First-principles data

compound & space group & system & theory & remark & computed band gap [eV] & measured \\
\hline
B19 WIr(110) surface & - & 5.9 Å thick film & HSE06 hybrid DFT & - & 0.00 & - \\
Ca$_2$Al$_3$O$_6$F & P-1, No. 2 & - & HSE06 hybrid DFT & - & 6.31 & - \\
Al4AsSb3 & P3m1 & - & DFT (PBEsol) & - & 0.25 & - \\
PdIn & P213 & - & r2SCAN meta-GGA & - & 0.00 & PdIn (B2, Pm-3m): band gap = 0 eV (a metal, no gap) \\
NaCuTiS$_3$ & Pnma, No. 62 & - & r²SCANh & - & 0.91 & - \\
La$_3$Tl$_3$Se$_2$STe$_3$ & Cm, No. 8 & - & HSE06 hybrid DFT & - & 1.96 & - \\
SnH4 & I-43m & - & B3PW91 & - & 7.71 & - \\
RhNiSb & P4/nmm & - & vdW-DF2 & - & 0.00 & - \\
La$_3$BiO$_7$ & Cmcm, No. 63 & - & HSE06 hybrid DFT & - & 2.72 & - \\
Na$_2$(H$_2$O$_2$)(PF$_6$)$_2$ & P-1, No. 2 & - & r²SCAN+rVV10 & - & 5.08 & - \\
Ga$_3$AlSb$_4$ & P-43m, No. 215 & - & HSE06 hybrid DFT & - & 1.06 & - \\
RbGeO$_6$I(11-20) surface & P312, No. 149 & 7.6 Å thick film & HSE06 hybrid DFT & - & 2.83 & - \\
ZrCoNiZn & F-43m & - & r2SCAN meta-GGA & - & 0.00 & - \\
Ba8CdSn7O16 & Cm & - & r²SCANh & - & 1.77 & - \\
Cs$_2$BiVO$_6$ & P2$_1$/m, No. 11 & - & HSE06 hybrid DFT & - & 2.67 & - \\
In$_2$GaAlO$_6$ & P-6m2, No. 187 & under biaxial strain of +0.8% in the (0001) plane & HSE06 hybrid DFT & - & 3.45 & - \\
Ni$_2$MoTe$_6$ & C2/m, No. 12 & - & rVV10 & not the ground state & 0.00 & - \\
Sr$_2$CuRuO$_6$ & Cm, No. 8 & - & HSE06 hybrid DFT & - & 1.35 & - \\
low-temperature monoclinic BaBiO$_3$ & P2$_1$/c, No. 14 & [010], [100] shear strain component = +3.6% & r2SCAN meta-GGA & - & 0.17 & - \\
HfPdCu & P4/nmm, No. 129 & - & r2SCAN meta-GGA & - & 0.00 & - \\
ZnIn$_2$SSe$_3$ & P1, No. 1 & - & HSE06 hybrid DFT & - & 2.06 & - \\
LaCu0.5Al0.5O3 & R-3c & random alloy & HSE06 hybrid DFT & - & 2.04 & - \\
perovskite GdScO$_3$ & - & +2% strain applied along the [100] axis & B1WC & - & 5.64 & - \\
Cd$_4$AsSe$_2$I & Fmm2, No. 42 & - & revTPSS & - & 0.58 & - \\
rock-salt CaSe & - & - & r²SCAN0 & - & 3.97 & band gap = 3.85 eV (NaCl type, single crystal, 2 K, indirect, X conduction band to Gamma valence band) \\
C$_7$H$_{15}$BF$_3$N$_3$O$_3$S & P-1, No. 2 & - & HSE06 hybrid DFT & - & 6.15 & - \\
Sr$_{15}$MgSn$_{16}$O$_{48}$ & I-42m, No. 121 & - & HSE06 hybrid DFT & - & 3.54 & - \\
orthorhombic perovskite ScCrO$_3$ & - & - & r²SCAN+U+rVV10 & - & 2.89 & - \\
Cs$_2$MnZrS$_4$ & Fddd, No. 70 & - & HSE06 hybrid DFT & - & 2.81 & - \\
monoclinic ScOF & P2$_1$/c, No. 14 & - & HSE06 hybrid DFT & - & 6.41 & - \\
Mg$_2$BeS$_2$Te & Cmc2$_1$, No. 36 & - & CAM-B3LYP & - & 6.77 & - \\
BiSI & C2/m, No. 12 & - & HSE06+D3(BJ) & - & 2.12 & BiSI (Pnma): band gap = 1.5 eV (powder, room-temperature diffuse reflectance) \\